Computed values

iseite (Mn₂Mo₃O₈) | HSE06 | site-resolved spin magnetic moment of Mn: 4.20 μ_B | site-resolved spin magnetic moment of Mo: 0.00 μ_B; vs observed: ordered moment 4.3 μB (for Mn, 4.2 K, neutron powder diffraction)
Mn₃Al₂Si₃O₁₂ (Ia3̄d) | rev-vdW-DF2 | site-resolved spin magnetic moment of Mn: 4.24 μ_B